Simulation summary

Within DFT (r2SCAN), Mg2Nb2Ir3 (R-3m) is found to have an interband ε2 (3 eV) of 19 and an interband ε2 (5 eV) of 13.

Within r²SCAN + SOC, V3Cr3Sn2 (R32) is found to have a magnetic anisotropy constant of 0.44 MJ/m³ and a magnetic anisotropy energy of 0.060 meV per magnetic atom.

Within r²SCAN+rVV10, Fm-3m Al(111) on P63/mmc MgMoN2(0001) is found to have a shortest distance across of 2.96 Å and an interface dipole of 0.80 eV.

rock salt RbI was studied in PBE+D3, where its isotropic shear modulus equals 5.29 GPa, its isotropic Young's modulus equals 13.7 GPa, its isotropic Poisson's ratio equals 0.298, its elastic constant C11 equals 29.5 GPa, its elastic constant C12 equals 2.3 GPa and its elastic constant C13 equals 2.3 GPa. Experimentally, RbI (Fm-3m) has a shear modulus of 4.99 GPa (rock salt, 295 K, Hill average of measured single-crystal constants, ultrasonic pulse), a Young's modulus of 13.04 GPa (NaCl structure, polycrystal, 298 K, Voigt-Reuss-Hill average of single-crystal constants, from single-crystal elastic constants), a Poisson's ratio of 0.303 (isotropic average of measured elastic constants), a C11 of 25.56 GPa (cubic, single crystal, 300 K) and a C12 of 3.82 GPa (cubic, single crystal, 300 K).

Within r²SCAN+rVV10, C12H14N4O4 (P-1) is found to have an electron mass (along a) of 1.6 m_e and an electron mass (at 3° from the normal to the ac plane) of 19 m_e.

Within DD-PBE0, ordered Sn0.1Si0.3Ge0.6 (Cm) (at 8 GPa) is found to have a theoretical band gap of 0.6 eV.

Within r²SCAN+rVV10, Cd(C4H3N2Cl)2(SCN)2 (P-1) is found to have a theoretical least direct gap slope with log volume of 0.98 eV and a hydrostatic bulk modulus of 12.4 GPa.

SrAuScSe3 (Cmcm) was studied in DFT (r2SCAN), where its mean electron effective mass equals 1.10 electron masses.